Laboratory data

Experiment gives RuB2 (Pmmn, orthorhombic layered, puckered boron honeycomb, 315 K) a resistivity of 22.5 μΩ cm.